When CsCr3V2Se8 [C2/m] is calculated with r²SCAN, the net moment is 0.0 μB/atom.
We ran r2SCAN+rVV10 on Rb2LiLuBr6 [Fm-3m] and found that its elastic constant (C11) is 39.9 GPa, its elastic constant (C12) is 14.9 GPa and its elastic constant (C44) is 13.3 GPa.
We ran r2SCAN+rVV10 on Rb3CeSc2S6 [C2/m] and found that its electrons per atom (filled shells, Rb 4p) is 6.0, its band centre from the valence band top (filled shells, Rb 4p) is -12.26 eV, its electrons per atom (filled shells, Ce 5d) is 1.8, its electrons per atom (filled shells, Ce 4f) is 1.2, its band centre from the valence band top (filled shells, Ce 4f) is -0.34 eV and its electrons per atom (filled shells, Sc 3d) is 1.5.
We ran r2SCAN+rVV10 on amorphous Al-P-B-O (cation ratio Al:P:B = 49:30:21) (remark: a learned potential made the glass) and found that its density is 2.522 g/cm³, its Young's modulus is 69.252 GPa, its mean coordination of the cations is 3.968, its mean bond length is 1.638 Å and its formation energy is -2.800 eV/atom.
When BiIn2LaTe6 [Cm] is calculated with r2SCAN+D3(BJ), the mean electron mass is 0.31 m_e.
We ran DFT-LDA on Zr2Co [I4/mcm] and found that its repulsion by spin fluctuations μₛ is 0.34.
We ran HSE on SrLa2Y2Al2SiO12 [I4_1/acd] and found that its calculated least direct gap is 5.06 eV, its density is 5.01 g/cm³ and its energy above competing phases is 41 meV/atom.
We ran DFT-LDA on V3CN2 [Ima2] (on the lattice of Ta3CN2) and found that its calculated band gap is 0.0 eV.
When CaLa2Sn [P4/mmm] is calculated with r²SCAN, the states at the Fermi level per eV per atom of its element (Ca 3d) is 0.48, the states at the Fermi level per eV per atom of its element (La 5d) is 1.41, the states at the Fermi level per eV per atom of its element (La 4f) is 0.12, the states at the Fermi level per eV per atom of its element (Sn 5s) is 0.008 and the states at the Fermi level per eV per atom of its element (Sn 5p) is 0.21.
We ran rVV10 on LiSe8 [P-1] and found that its lowest optical phonon at the zone centre (negative if imaginary) is 28.03 cm⁻¹.
We ran r2SCAN+U on K3Li2Cu3Ti4O12 [C2/m] and found that its shear modulus is 50 GPa and its Young's modulus is 129 GPa.
When anatase (TiO2) is calculated with HSE, the calculated smallest direct gap is 3.971 eV. When it is measured, the smallest direct gap is 3.98 eV (anatase, experiment quoted from earlier work).